Values from experiment

Fe5Si3 (hexagonal Mn5Si3-type, P63/mcm, Z = 2, 300 K, powder x-ray diffraction) by measurement -> unit-cell volume 187.2 Å³, or 11.70 Å³ per atom
YMn6Sn4Ge2 (P6/mmm, 13 atoms per cell, 295 K, powder XRD) by measurement -> unit-cell volume 219.1 Å³, or 16.86 Å³ per atom
MgVO3 (Cmmm, Z = 4, diffraction) by measurement -> unit-cell volume 277.7 Å³, or 13.88 Å³ per atom
Tl3PbBr5 (P212121, Z = 4, diffraction) by measurement -> unit-cell volume 1191 Å³, or 33.08 Å³ per atom
LiZn (NaTl type (B32), Fd-3m, 16 atoms per cell) by measurement -> unit-cell volume 240.9 Å³, or 15.05 Å³ per atom
Si3Ru2 (P-4c2, Z = 4, diffraction) by measurement -> unit-cell volume 269.4 Å³, or 13.47 Å³ per atom
TbNi4Au (MgSnCu4 type, F-43m, 24 atoms per cell, X-ray powder diffraction) by measurement -> unit-cell volume 354 Å³, or 14.75 Å³ per atom
NiS (β, NiAs type, P63/mmc, Z = 2, quenched from 600 °C, X-ray powder diffraction) by measurement -> unit-cell volume 55.05 Å³, or 13.76 Å³ per atom
HfCl (ZrCl type, R-3m, hexagonal axes, Z = 6) by measurement -> unit-cell volume 263.2 Å³, or 21.93 Å³ per atom
U3Si (D0c, I4/mcm, Z = 4) by measurement -> unit-cell volume 316.3 Å³, or 19.77 Å³ per atom
ErAu (Pm-3m, Z = 1, diffraction) by measurement -> unit-cell volume 43.87 Å³, or 21.94 Å³ per atom
TbN (Fm-3m, 8 atoms per cell, powder) by measurement -> unit-cell volume 119.8 Å³, or 14.98 Å³ per atom
Tl2NiF4 (K2MgF4 type, I4/mmm, 14 atoms per cell) by measurement -> unit-cell volume 233.7 Å³, or 16.69 Å³ per atom
Nd2Zn15Ge2 (R-3m, hexagonal axes, Z = 3, diffraction) by measurement -> unit-cell volume 942.1 Å³, or 16.53 Å³ per atom
Mo6Ni6C (eta (filled Ti2Ni type), Fd-3m, Z = 8) by measurement -> unit-cell volume 1293 Å³, or 12.43 Å³ per atom
RbFeCuP2O8 (P21/c, 52 atoms per cell, 293 K, diffraction) by measurement -> unit-cell volume 658.3 Å³, or 12.66 Å³ per atom
C13H4O2S5 (P-1, Z = 2, 296 K, diffraction) by measurement -> unit-cell volume 661.4 Å³, or 13.78 Å³ per atom
Rb2Na4Co2O5 (P42/mnm, 26 atoms per cell, diffraction) by measurement -> unit-cell volume 428.2 Å³, or 16.47 Å³ per atom
La2Ni7 (hexagonal Ce2Ni7 type, P63/mmc, 36 atoms per cell, 300 K, diffraction) by measurement -> unit-cell volume 548 Å³, or 15.22 Å³ per atom
Cs4ZrO4 (P21/c, 36 atoms per cell, diffraction) by measurement -> unit-cell volume 939.8 Å³, or 26.10 Å³ per atom
KGaSb4 (Pnma, Z = 4, synchrotron powder XRD) by measurement -> unit-cell volume 774 Å³, or 32.25 Å³ per atom
Cu2Cl2O (Fddd, 40 atoms per cell, 293 K, diffraction) by measurement -> unit-cell volume 692.6 Å³, or 17.32 Å³ per atom
C2HN2 (P21, 40 atoms per cell, 100 K, diffraction) by measurement -> unit-cell volume 446.7 Å³, or 11.17 Å³ per atom
PrB6 (CaB6 type, Pm-3m, Z = 1, single crystal, X-ray diffraction) by measurement -> unit-cell volume 70.6 Å³, or 10.09 Å³ per atom